Computed values

1. orthorhombic CaReO<sub>4</sub>Cl·2H<sub>2</sub>O (Cmcm): DFT-HSE06 ion-clamped dielectric constant 2.64, refractive index 1.62, linear birefringence 0.040, reflectance R (hν < E<sub>g</sub>) 0.057, electronic polarizability α<sub>e</sub> 14.0 Å³ per formula unit
2. cubic ZnSc<sub>2</sub>S<sub>4</sub>(111) slab (Fd-3m), outermost layer half a plane of Sc, subsurface Zn: DFT-r2SCAN surface energy γ 0.8 J/m^2
3. tetragonal Ba<sub>3</sub>SrCa<sub>2</sub>Mo<sub>2</sub>O<sub>12</sub> (P-4m2): r2SCAN + spin-orbit coupling spin-orbit-induced spin splitting in the valence band 0.00 meV, spin-orbit-induced spin splitting in the conduction band 0.00 meV
4. Ima2 Ba2In2O5(100) on I4/mmm Ba2SnO4(001): r2SCAN+rVV10 with HSE06 band edges hole barrier from the film into the substrate 2.26 eV, electron barrier from the substrate into the film 0.0164 eV
5. Ca4Mn2O7 (Cmce): r2SCAN+U vibrational Helmholtz free energy at 50 K 60 meV atom⁻¹, vibrational Helmholtz free energy at 100 K 59 meV atom⁻¹, vibrational Helmholtz free energy at 200 K 50 meV atom⁻¹, vibrational Helmholtz free energy at 298 K 32 meV atom⁻¹, vibrational Helmholtz free energy at 600 K -58 meV atom⁻¹, vibrational Helmholtz free energy at 1000 K -233 meV atom⁻¹
6. orthorhombic-I HfO2 (Pbca): DFT-r2SCAN position of the strongest infrared absorption band 345 cm^-1, intensity of the strongest infrared line 622 km/mol, total intensity of the IR-active modes 3108 km/mol, highest polar LO phonon frequency 783 cm^-1
7. monoclinic PbCdBr<sub>2</sub>I<sub>2</sub> (C2/m), neutral Cu<sub>i</sub>, 36-site supercell, all Δμ = 0 relative to the elemental phases: vdW-DF2 (remark: doubtful: it includes the strain energy of another functional's geometry) E<sub>f</sub> 2.1 eV
8. orthorhombic SrLaAu<sub>4</sub> (Immm): DFT-r2SCAN reflectance dip wavelength 400 nm, R at the reflectance dip 27 %
9. ZnInP (R-3m): DFT-r2SCAN (remark: metallic, and in good metals electrons carry most of the heat) ratio of bulk modulus to shear modulus 1.63, longitudinal speed of sound 3.86 km s⁻¹, transverse elastic wave velocity v<sub>t</sub> 2.24 km s⁻¹, average speed of sound 2.49 km s⁻¹, T<sub>Debye</sub> 268 K, κ<sub>min</sub> 0.61 W m-1 K-1
10. tetragonal ZrTiAl<sub>2</sub> (P4/mmm): DFT-r2SCAN total magnetic moment per atom 0.0 μB/atom
11. Ni2ScAsO6 (R3): r2SCAN+U 3d-projected electron count per Ni site in the occupied bands 8.2, centre of gravity of the occupied Ni 3d states with respect to the top of the valence band -2.62 eV, 3d-projected electron count per Sc site in the occupied bands 1.2, centre of gravity of the occupied Sc 3d states with respect to the top of the valence band -3.60 eV, 4s-projected electron count per As site in the occupied bands 0.7, centre of gravity of the occupied As 4s states with respect to the top of the valence band -9.75 eV
12. trigonal AlGeTe<sub>3</sub> (P-31m): r2SCAN+rVV10 vibrational Helmholtz free energy at 50 K 25 meV atom⁻¹, vibrational Helmholtz free energy at 100 K 20 meV atom⁻¹, vibrational Helmholtz free energy at 200 K -5 meV atom⁻¹, vibrational Helmholtz free energy at 298 K -40 meV atom⁻¹, vibrational Helmholtz free energy at 600 K -193 meV atom⁻¹, vibrational Helmholtz free energy at 1000 K -454 meV atom⁻¹
13. tetragonal Hf<sub>2</sub>NiRu (P4/mmm): DFT-r2SCAN maximum ρλ over the transport axes 20.3 ×10⁻¹⁶ Ω m²
14. orthorhombic Zr<sub>2</sub>TaRh<sub>3</sub> (Immm): DFT-r2SCAN first-neighbor distance r(Ta–Rh) 2.63 Å, first-neighbor distance r(Zr–Rh) 2.76 Å
15. α2-trititanium aluminide: DFT-r2SCAN phonon cutoff frequency 333 cm^-1, average phonon frequency 231 cm^-1, Debye temperature from the mean phonon frequency 444 K, maximum phonon gap 12 cm^-1, zero-point energy 43.0 meV atom⁻¹, constant-volume specific heat capacity at 298 K 0.525 J/(g K) [measured: Debye temperature = 495 K (polycrystal, calorimetric, specific heat)]
16. triclinic CdSnGeAsP (P1): r2SCAN + spin-orbit coupling (remark: The undoped crystal's own electrons and holes change the coefficient by 10 μV/K or more up to 10²⁰ per cm³ at 300 K, up to 10²⁰ at 600 K and up to 10²⁰ at 900 K, and the second set's often at heavier doping and lower temperature too. Those values, of which some even have their sign reversed, hang on the overlap, and on giving electrons and holes the same relaxation time. r2SCAN can close a real gap. HSE06 gives these bands a gap of 0.04 eV) undoped electrical conductivity over relaxation time at 300 K 6.8 ×10¹⁸ per Ω m s, undoped electrical conductivity over relaxation time at 600 K 9.8 ×10¹⁸ per Ω m s, undoped electrical conductivity over relaxation time at 900 K 14 ×10¹⁸ per Ω m s
17. orthorhombic AgLiIn<sub>2</sub>Te<sub>4</sub> (Aem2): AM05 (remark: doubtful: it includes the strain energy of another functional's geometry) configurational energy (I-4 ordering taken as zero) 29.80 meV atom⁻¹
18. monoclinic GeV<sub>2</sub>Se<sub>5</sub> (P2<sub>1</sub>/m): r2SCAN+rVV10 total magnetic moment per atom 0.0 μB/atom
19. TiMo (Cmmm): DFT-r2SCAN reflectance at 450 nm 55 %, reflectance at 550 nm 60 %, reflectance at 633 nm 63 %, reflectance at 650 nm 63 %
20. Pb4MgS3Se2 (I4mm): DFT-HSE06 computed energy band gap 1.2 eV
21. tetragonal Hf<sub>4</sub>VIr<sub>3</sub> (I4/mmm): DFT-r2SCAN volume-normalized absorption cross section of a small nanosphere in water (400–700 nm) 13 μm²/μm³, volume-normalized absorption cross section of a small nanosphere in water (700–1350 nm) 5.1 μm²/μm³
22. Sc2(SeO3)2(SeO4) (P21/c): DFT-r2SCAN elastic constant C<sub>44</sub> 26.5 GPa, elastic constant C<sub>55</sub> 19.0 GPa, elastic constant C<sub>66</sub> 37.0 GPa, elastic constant C<sub>15</sub> 1.2 GPa, elastic constant C<sub>25</sub> -0.8 GPa, elastic constant C<sub>35</sub> -2.3 GPa
23. amorphous SiO<sub>2</sub> with a Mn<sub>3</sub>Co overlayer: r2SCAN with HSE06 band edges (remark: a learned potential made the glass; doubtful) E<sub>F</sub> − E<sub>v</sub> at the interface 4.93 eV
24. Pd<sub>5</sub>B<sub>2</sub>(100) on TiAl<sub>3</sub>(112): r2SCAN+rVV10 work of separation 3.75 J/m^2, minimum distance across the interface d<sub>min</sub> 2.38 Å, interfacial contact potential 0.23 eV
25. mozartite CaMnSiO<sub>4</sub>(OH): r2SCAN+U heat of formation -2.6 eV atom⁻¹
26. orthorhombic mercury hydroxyfluoride (P2<sub>1</sub>2<sub>1</sub>2<sub>1</sub>), p-type carriers: r2SCAN + spin-orbit coupling 300 K Seebeck coefficient when doped to 1e+18 carriers per cubic centimeter 640 uV/K, 300 K Seebeck coefficient when doped to 1e+19 carriers per cubic centimeter 444 uV/K, 300 K Seebeck coefficient when doped to 1e+20 carriers per cubic centimeter 259 uV/K, 300 K Seebeck coefficient when doped to 1e+21 carriers per cubic centimeter 112 uV/K
27. tetragonal Nb<sub>5</sub>B<sub>2</sub>As (I4/mcm): DFT-r2SCAN DOS at E<sub>F</sub> 0.25 per eV per atom
28. monoclinic In<sub>5</sub>Bi<sub>2</sub>Te (Cm): r2SCAN+rVV10 average In Bader charge 0.24 e, average Bi Bader charge -0.25 e, average Te Bader charge -0.73 e
29. triclinic V<sub>2</sub>Br<sub>5</sub>Cl (P1): r2SCAN+U+rVV10 distance to the convex hull 40 meV atom⁻¹, density ρ 4.01 g/cm3
30. tetragonal CdZnS<sub>2</sub> (P-4m2), electron carriers: HSE06 + spin-orbit coupling (PF/τ)_max (300 K) 1.8 ×10¹⁰ W/(m K² s), (PF/τ)_max (600 K) 4.8 ×10¹⁰ W/(m K² s), (PF/τ)_max (900 K) 8.6 ×10¹⁰ W/(m K² s)
31. AuAsTe (Cm): r2SCAN+rVV10 plasma frequency 5.33 eV, Fermi-surface rms average of v<sub>F</sub> 9.15 ×10⁵ m/s, product of resistivity and mean free path 17.2 ×10⁻¹⁶ Ω m², lowest plasma frequency ω<sub>p</sub> 4.10 eV, maximum plasma frequency 6.09 eV, figure of merit ρλ along the optimal transport axis 14.9 ×10⁻¹⁶ Ω m²
32. monoclinic Tl<sub>2</sub>SrMgF<sub>6</sub> (C2/m): DFT-r2SCAN m<sub>e</sub>* (⊥ bc) 0.29 m_0, electron effective mass along b 0.73 m_0, effective electron mass in the c direction 0.75 m_0